First-principles data

We ran GGA-PBE on PbSe (space group P4/nmm) and found that its ΔEf is -0.4 eV per atom. As measured, PbSe (clausthalite, Fm-3m) has a formation enthalpy of -24.6 kcal/mol.
We ran GW (G0W0@PBE) on InBN2 (space group P-4m2) (biaxially strained by +0.5% in the (110) plane) and found that its calculated lowest direct bandgap is 1.506 eV.
When MgCdIn4O8 (space group F-43m) is calculated with SevenNet-l3i5 (machine-learned potential), the volume per atom is 14 Å³ per atom.
We ran r²SCAN on LiBH4 (space group P42/nmc) and found that its volume per atom is 8 Å³ per atom.
When Sr3Mn2O8 (space group R-3m) is calculated with r²SCAN+U, the volume per atom is 14 Å³ per atom.
We ran HSE on vuagnatite (CaAlSiO4(OH)) and found that its calculated direct band gap is 7.38 eV.
When PtCu2 (space group Immm) is calculated with PET-OMAD-S (machine-learned potential), the polycrystalline shear modulus in the Voigt-Reuss-Hill approximation is 48.77 GPa, the E_VRH is 134.7 GPa, the Poisson's ratio νH in the Hill approximation is 0.381, the aggregate compressional wave velocity VP is 4.235 km s⁻¹, the S-wave velocity of the polycrystalline material is 1.860 km s⁻¹ and the Debye temperature derived from elastic moduli is 268.3 K.
When CsCl-type YAu is calculated with GGA-PBE, the volume per atom is 23 Å³ per atom. Experimentally, it has a volume of 22.54 Å³/atom (diffraction).
When D022 NbPd3 (space group I4/mmm) is calculated with LDA, the electronic DOS in a window of about ±0.2 eV centered on the Fermi energy is 0.456 states/eV per atom and the mean carrier speed at the Fermi energy is 4.667 10⁵ m/s.
When GaAl3As4 (space group P3m1) is calculated with HSE06@PBE, the calculated energy band gap is 1.9 eV. Measurements on Ga0.25Al0.75As (alloy, F-43m) find a band gap of 2.0 eV (300 K, indirect, Schottky barrier photoresponse).
When NiMnS2 (space group P6_3mc) is calculated with HSE, the magnetic moment per atom is 0.8 μB per atom.
We ran GGA-PBEsol on Ti2MoTc (space group Fm-3m) and found that its ΔEf is -0.2 eV per atom.
We ran GGA-PBEsol on tetragonal LaC2 (space group I4/mmm) and found that its volume per atom is 16 Å³ per atom. Experiment gives it a volume of 16.95 Å³/atom (diffraction).
We ran HSEsol on ScGaN2 (space group R-3m) and found that its calculated lowest direct bandgap is 4.210 eV.
When CaO2 (calcium dioxide) (space group Pna2_1) is calculated with r²SCAN, the mass density is 3.22 g/cm^3, the energy above the convex hull of competing phases is -2 meV per atom and the crystal binding energy relative to isolated atoms is 4.75 eV per atom. When CaO2 (I4/mmm) is measured, the density is 3.23 g/cm³.
When Mo2SiS (space group Imm2) (NSP calculation) is calculated with GGA-PBE, the mass density is 7.07 g/cm^3, the crystal binding energy relative to isolated atoms is 5.39 eV per atom and the DOS at the Fermi level is 0.47 per eV per atom.
When PdIn4 (space group Im-3m) is calculated with r²SCAN, the magnetic moment per atom is 0.0 μB per atom.
We ran PET-OMAD, Reuss's bound at 300 K (on a structure that the potential relaxed and DFT didn't) on LiMgGa4 (space group P-6m2) and found that its KR (300 K, MLIP) is 42 GPa.
When alpha-quartz-type gallium orthoarsenate (space group P3_121) is calculated with r²SCAN, the calculated direct band gap is 4.20 eV.
When Mg3MnC (space group P3m1) is calculated with r²SCAN, the maximum local magnetic moment is 2.26 Bohr magnetons, the Js is 0.00 T, the magnitude of the spin polarisation of the Fermi-level density of states is 0.0 % and the energy of the lowest non-ferromagnetic order relative to the ferromagnetic state is -11.6 meV per magnetic atom.
We ran PET-OMat-S (machine-learned potential) on O3-NaRhO2 (biaxially strained by -3% in the (0001) plane) and found that its direction-averaged lattice contribution to the thermal conductivity at 300 K is 31.16 W/(m K), its in-plane (⊥ c) lattice thermal conductivity at 300 K is 43.30 W/(m K), its lattice thermal conductivity κL along c at 300 K is 6.886 W/(m K) and its isotropic average of the lattice thermal conductivity tensor at 300 K in the absence of isotopic disorder is 31.20 W/(m K).
When Mg3Rh (space group C2/m) is calculated with r²SCAN, the ΔEf is -0.3 eV per atom.
When Al4AsP3 (space group P-43m) is calculated with PET-MAD-S 1.6 (machine-learned potential) (remark: without LO-TO splitting), the maximum zone-center phonon frequency (no LO-TO splitting) is 421 1/cm.
We ran r²SCAN on AgTaO3 (silver tantalate) (space group F-43m) and found that its volume per atom is 14 Å³ per atom. As measured, AgTaO3 (R3c) has a volume of 12.10 Å³/atom (diffraction).
When K2Mg3SiP4 (space group C222) is calculated with HSE, the calculated direct band gap is 2.45 eV.
We ran r²SCAN on Na4Mg5Se5Cl4 (space group Pmn2_1) and found that its volume per atom is 26 Å³ per atom.
We ran r²SCAN on NiAs-type ferrous sulfide and found that its mass density is 4.87 g/cm^3, its crystal binding energy relative to isolated atoms is 4.24 eV per atom and its DOS at the Fermi level is 0.676 per eV per atom. Experimentally, it has a density of 4.84 g/cm³ (NiAs type) and a cohesive energy of 4.14 eV per atom (NiAs type).
We ran r²SCAN on Cs4Ag2Te3 (space group Cmcm) and found that its calculated energy band gap is 2.4 eV.
When HfGe2Te5 (space group Cmcm) is calculated with HSE, the calculated direct band gap is 0.71 eV.
When NaInO2 (sodium indate) (space group R-3m) (+1% axial strain in the [0001] direction) is calculated with PBE0@PBE, the calculated energy band gap is 4.2 eV. As measured, unstrained NaInO2 (rhombohedral delafossite, R-3m) has a band gap of 3.9 eV (powder, diffuse reflectance spectroscopy).
We ran PET-OMat-S (machine-learned potential) on TaNb2P3 (space group P-6m2) and found that its ΔEf is -1.0 eV per atom.
When CaAl2Ge2 (space group P-3m1) is calculated with RPBE (remark: doubtful: it includes the strain energy of another functional's geometry), the ΔEf is -0.3 eV per atom.